Calculated properties

HfNb2C (P63/mmc) / PET-OMat-S (machine-learned potential) / ΔEf: -0.31 eV atom⁻¹
LuFeNiH₆ (F-43m) / r2SCAN meta-GGA / ΔEf: -0.23 eV atom⁻¹
NaU₂Cl₆ (P-3) / r2SCAN+U / ΔEf: -2.06 eV atom⁻¹
Ba₂AsI (R-3m) / r2SCAN meta-GGA / ΔEf: -1.76 eV atom⁻¹
Pt₂ZnGa (P4/mmm) / r2SCAN meta-GGA / ΔEf: -0.62 eV atom⁻¹
In₂Zr₄N₃ (P-3m1) / r2SCAN meta-GGA / ΔEf: -1.37 eV atom⁻¹
TiNbMo₂ (Fm-3m) / MACE-MPA-0 (machine-learned potential) / ΔEf: -0.10 eV atom⁻¹
Hf₃Ir (I-42m) / DFT (PBEsol) / ΔEf: -0.52 eV atom⁻¹
double perovskite barium iron molybdate (Fm-3m) / r2SCAN meta-GGA / ΔEf: -2.58 eV atom⁻¹
Sr₂Pd₂N (Pmmm) / r2SCAN meta-GGA / ΔEf: -0.56 eV atom⁻¹
Zr₅Cd (P-62m) / r2SCAN meta-GGA / ΔEf: 0.00 eV atom⁻¹
Hg₃(SO₄)S₂ (R3m) / rev-vdW-DF2 / ΔEf: -0.70 eV atom⁻¹
MgIn₂S₄ (magnesium indium sulfide) (Fd-3m) / r2SCAN+rVV10 / ΔEf: -1.05 eV atom⁻¹
RaCuP (P6₃/mmc) / r2SCAN+rVV10 / ΔEf: -0.75 eV atom⁻¹
Ba₂PbTiO₆ (P4mm) / r2SCANh / ΔEf: -2.66 eV atom⁻¹
TlAcThN₂ (I4mm) / r2SCAN meta-GGA / ΔEf: -1.22 eV atom⁻¹
In₂GaAs₃ (I-4m2) / PBEsol+D3 (remark: doubtful: it includes the strain energy of another functional's geometry) / ΔEf: -0.24 eV atom⁻¹
KTaN2 (Pna21) / DFT (PBE) / ΔEf: -0.93 eV atom⁻¹
YCu2 (P6/mmm) / r2SCAN meta-GGA / ΔEf: -0.24 eV atom⁻¹
PtHg₄ (Im-3m) / r2SCAN meta-GGA / ΔEf: -0.15 eV atom⁻¹; vs observed: formation enthalpy = -82 kJ/mol (quoted)
Zr10Pb3Bi3 (P-62m) / r2SCAN meta-GGA / ΔEf: -0.40 eV atom⁻¹
Li₂AlB₄ (R-3m) / r2SCAN+rVV10 / ΔEf: -0.18 eV atom⁻¹
Rb₂HfF₆ (rubidium hexafluorohafnate) (Fm-3m) / r2SCAN+rVV10 / ΔEf: -3.68 eV atom⁻¹
Li₃Ga₂ (R-3m) / PET-OMAD-S (machine-learned potential) / ΔEf: -0.34 eV atom⁻¹